rock-salt RbBr (Fm-3m), at 3 GPa | PBE (remark: doubtful) | mean linear thermal expansion coefficient at 300 K: 18.70 10⁻⁶/K | mean Grüneisen parameter at 300 K: 1.282; vs measured: RbBr (Fm-3m) at ambient pressure: linear thermal expansion coefficient = 37.5 10⁻⁶/K (295 K), Grüneisen parameter = 1.37 (298.15 K, thermodynamic)
SiS2 (P3221) | PBEsol (remark: doubtful) | mean linear thermal expansion coefficient at 300 K: 11.78 10⁻⁶/K | thermal expansion coefficient along the c axis at 300 K: -2.995 10⁻⁶/K
diamond cubic Si (Fd-3m), at 2 GPa | PBE (remark: doubtful) | mean linear thermal expansion coefficient at 300 K: 2.248 10⁻⁶/K; vs measured: Si (Fd-3m) at ambient pressure: linear thermal expansion coefficient = 2.7 10⁻⁶/K (293 to 473 K)
zinc blende InAs (F-43m), P = 4.5 GPa | PBEsol (remark: doubtful) | mean linear thermal expansion coefficient at 300 K: 1.028 10⁻⁶/K; vs measured: InAs (F-43m) at ambient pressure: linear thermal expansion coefficient = 5.3 10⁻⁶/K (298 K)
rock salt CsF, P = 2 GPa | PBEsol (remark: doubtful) | mean linear thermal expansion coefficient at 300 K: 22.45 10⁻⁶/K | mean Grüneisen parameter at 300 K: 1.507; vs measured: CsF (Fm-3m) at ambient pressure: Grüneisen parameter = 1.49 (expansion); CsF (NaCl structure, Fm-3m) at ambient pressure: linear thermal expansion coefficient = 33.6 10⁻⁶/K (250 K)
delafossite ScCuO2 (R-3m) | PBEsol (remark: doubtful) | mean linear thermal expansion coefficient at 300 K: 2.168 10⁻⁶/K
α-BeSO4 | PBEsol (remark: doubtful) | mean linear thermal expansion coefficient at 300 K: 14.38 10⁻⁶/K | thermal expansion coefficient along the c axis at 300 K: -4.834 10⁻⁶/K
zinc blende ZnO, P = 6 GPa | PBEsol (remark: doubtful) | mean linear thermal expansion coefficient at 300 K: 1.007 10⁻⁶/K; vs measured: ZnO (P63mc) at ambient pressure: linear thermal expansion coefficient = 3 10⁻⁶/K (ceramic, 298 K, 0.5% porosity)
rock salt PbSe (Fm-3m) | PBE (remark: doubtful) | mean linear thermal expansion coefficient at 300 K: 26.97 10⁻⁶/K | mean Grüneisen parameter at 300 K: 2.772; vs measured: linear thermal expansion coefficient = 19.5 10⁻⁶/K (298 K), Grüneisen parameter = 1.65 (NaCl type)
diamond-cubic Ge (Fd-3m) | PBE (remark: doubtful) | mean linear thermal expansion coefficient at 300 K: 7.183 10⁻⁶/K | mean Grüneisen parameter at 300 K: 0.794; vs measured: linear thermal expansion coefficient = 5.7 10⁻⁶/K (diamond cubic, 298 K), Grüneisen parameter = 0.76 (high-temperature value, thermal expansion)
PdCs2C2 (P-3m1) | PBEsol (remark: doubtful) | mean linear thermal expansion coefficient at 300 K: 21.03 10⁻⁶/K | mean Grüneisen parameter at 300 K: 1.263
BaGe2 (P-3m1) | PBEsol (remark: doubtful: differences from other cells or methods may come from unequal k-meshes, smearings or other settings) | mean linear thermal expansion coefficient at 300 K: 13.24 10⁻⁶/K | thermal expansion coefficient across the c axis at 300 K: 13.62 10⁻⁶/K | thermal expansion coefficient along the c axis at 300 K: 12.48 10⁻⁶/K | mean Grüneisen parameter at 300 K: 1.299